Simulation summary

## titanium zirconium nitride TiZr2N in Immm
PBEsol+DMFT results
linear specific heat coefficient γ: 7.872 mJ/(mol K²)

## chromium rhodium nitride Cr2RhN in R3m
PBEsol+DMFT results
linear specific heat coefficient γ: 15.224 mJ/(mol K²)

## Co4CuAl5 in P4/mmm
PBEsol+DMFT results
linear specific heat coefficient γ: 11.91 mJ/(mol K²)

## intermetallic HfCrNi6 in Pmm2
PBEsol+DMFT results
linear specific heat coefficient γ: 50.792 mJ/(mol K²)

## nickel phosphide Ni8P in I4/mmm, (1 0 0) surface plane, 10.9 Å thick film
PBEsol+DMFT results
linear specific heat coefficient γ: 86.328 mJ/(mol K²)

## ordered Hf0.5Zr0.5Ni2Si2 in Cmme, (2,2) superlattice
PBEsol+DMFT results
linear specific heat coefficient γ: 6.190 mJ/(mol K²)

## VFe3 in Pm-3n
PBEsol+DMFT results
linear specific heat coefficient γ: 81.84 mJ/(mol K²)

## MnIr3 in P63/mmc
PBEsol+DMFT results
remark: not the ground state
linear specific heat coefficient γ: 19.972 mJ/(mol K²)

## chromium cobalt nickel nitride CrCo2NiN in P4/mmm
PBEsol+DMFT results
linear specific heat coefficient γ: 38.225 mJ/(mol K²)

## intermetallic NiAuPd3Al in P-6m2
PBEsol+DMFT results
linear specific heat coefficient γ: 6.954 mJ/(mol K²)

## intermetallic Ni3Sn in P6_3/mmc, uniaxial strain ∥ [0001]: -2%
PBEsol+DMFT results
linear specific heat coefficient γ: 6.916 mJ/(mol K²)
measured: Ni3Sn (P63/mmc): Sommerfeld coefficient 9 mJ/(mol K²) (from the heat capacity, on a polycrystal)

## titanium oxide Ti2O in Pnnm, lattice fixed to that of Zr2O
PBEsol+DMFT results
linear specific heat coefficient γ: 5.343 mJ/(mol K²)

## iridium cobalt silicide IrCoSi in P4/nmm
PBEsol+DMFT results
linear specific heat coefficient γ: 10.425 mJ/(mol K²)

## CaPd2Pt2Ag in Imm2
PBEsol+DMFT results
linear specific heat coefficient γ: 6.330 mJ/(mol K²)

## zirconium cobalt phosphide ZrCo6P4 in P-6m2, -1.2% biaxial strain parallel to (10-10)
PBEsol+DMFT results
linear specific heat coefficient γ: 23.95 mJ/(mol K²)

## intermetallic La3IrNi2Zn3(10-10) surface in P-62m, 6.2 Å thick film
PBEsol+DMFT results
linear specific heat coefficient γ: 15.615 mJ/(mol K²)

## CoPt5 in Cmmm
PBEsol+DMFT results
linear specific heat coefficient γ: 85.74 mJ/(mol K²)

## nickel boride NiB in I4_1/amd, (1 1 0) surface plane, 5.2 Å thick film
PBEsol+DMFT results
linear specific heat coefficient γ: 2.338 mJ/(mol K²)

## ordered Hf0.5Ti0.5SeTe in P-3m1
PBEsol+DMFT results
linear specific heat coefficient γ: 3.237 mJ/(mol K²)

## MgZr3Ir2NiGa2 in Amm2
PBEsol+DMFT results
linear specific heat coefficient γ: 14.418 mJ/(mol K²)

## intermetallic Pt4CoNiCu8 in P2/m
PBEsol+DMFT results
linear specific heat coefficient γ: 129.63 mJ/(mol K²)

## intermetallic IrCoAl2(1 1 0) surface in P4/mmm, 8.3 Å thick film
PBEsol+DMFT results
linear specific heat coefficient γ: 9.052 mJ/(mol K²)

## intermetallic TiRhCoSn(1 1 0) surface in F-43m, 4.4 Å thick film
PBEsol+DMFT results
remark: not the ground state
linear specific heat coefficient γ: 10.336 mJ/(mol K²)

## intermetallic Au2NiSn in P4/mmm
PBEsol+DMFT results
linear specific heat coefficient γ: 7.188 mJ/(mol K²)

## vanadium phosphide VP in P-6m2
PBEsol+DMFT results
linear specific heat coefficient γ: 1.690 mJ/(mol K²)

## intermetallic Sc3CoIn2 in P4/mmm, +2.4% biaxial (110) strain at constant perpendicular cell length
PBEsol+DMFT results
linear specific heat coefficient γ: 15.420 mJ/(mol K²)

## CoAlGe in Pnma
PBEsol+DMFT results
linear specific heat coefficient γ: 5.724 mJ/(mol K²)

## titanium tantalum carbide Ti4TaC5 in I4/m, lattice fixed to that of Zr4TaC5
PBEsol+DMFT results
linear specific heat coefficient γ: 6.62 mJ/(mol K²)

## VPtS2Se2 in Pm
PBEsol+DMFT results
linear specific heat coefficient γ: 32.064 mJ/(mol K²)

## magnesium nickel arsenide MgNi4As2 in P4_2/mnm, (0 0 1) surface plane, 5.5 Å thick film
PBEsol+DMFT results
linear specific heat coefficient γ: 22.617 mJ/(mol K²)

## Ir4CoAl5 in P4/mmm, (110) surface, 4.2 Å film
PBEsol+DMFT results
linear specific heat coefficient γ: 40.38 mJ/(mol K²)

## intermetallic PtCo4Pd in P2/m
PBEsol+DMFT results
linear specific heat coefficient γ: 116.40 mJ/(mol K²)